InAgCs2Cl6 double perovskite [Fm-3m] by rVV10 → volume 29.3 Å³/atom; vs expt.: volume = 28.68 Å³/atom (213 K, diffraction)
AlAgCo2 [P3m1], +2% uniaxial strain parallel to [1-100] by r2SCAN → volume 13.5 Å³/atom
CuO2 [R-3m] by r2SCAN+D3(BJ) → volume 9.7 Å³/atom; vs expt.: CuO2 (Fmmm): volume = 18.93 Å³/atom (diffraction)
ordered LiIn0.5Ga0.5Se2 [I-42m] by LDA → volume 23.3 Å³/atom
Cr3C2 [P4/mbm], ε_biax = +1.5% in the (110) plane by PBEsol → volume 8.4 Å³/atom; vs expt.: unstrained Cr3C2 (Pnma): volume = 9.02 Å³/atom (diffraction)
HgAgSbSe2 [P21/m] by r2SCAN+rVV10 → volume 28.4 Å³/atom
Sr2KO6I [R-3], ε_biax = +1.5% in the (11-20) plane by PBEsol → volume 15.6 Å³/atom
GaFeMnW [F-43m] by PBEsol → volume 12.2 Å³/atom
ordered ZnS0.25Se0.25Te0.5 [Cm], +3% uniaxial strain parallel to [010] by N12 → volume 24.7 Å³/atom
KCsSiSe2S [C2/m] by r2SCAN+rVV10 → volume 32.0 Å³/atom
α-cristobalite SiO2 [P41212] by r2SCAN → volume 14.3 Å³/atom; vs expt.: volume = 14.36 Å³/atom (301 K, diffraction)
cubic perovskite NbSrO3 [Pm-3m] by r2SCAN → volume 13.2 Å³/atom; vs expt.: NbSrO3 (Pnma): volume = 13.07 Å³/atom (diffraction)
WTa2N3 [P-62c] by HSE03+SOC → volume 11.1 Å³/atom
VK3O3S [P21/m] by r2SCAN → volume 20.7 Å³/atom
InMg2LiTe4 [Pmn21] by r2SCAN+rVV10 → volume 33.2 Å³/atom
ordered In0.4Al0.6P0.8Sb0.2 [R3m], ε_biax = -1% in the (11-20) plane by LDA → volume 23.4 Å³/atom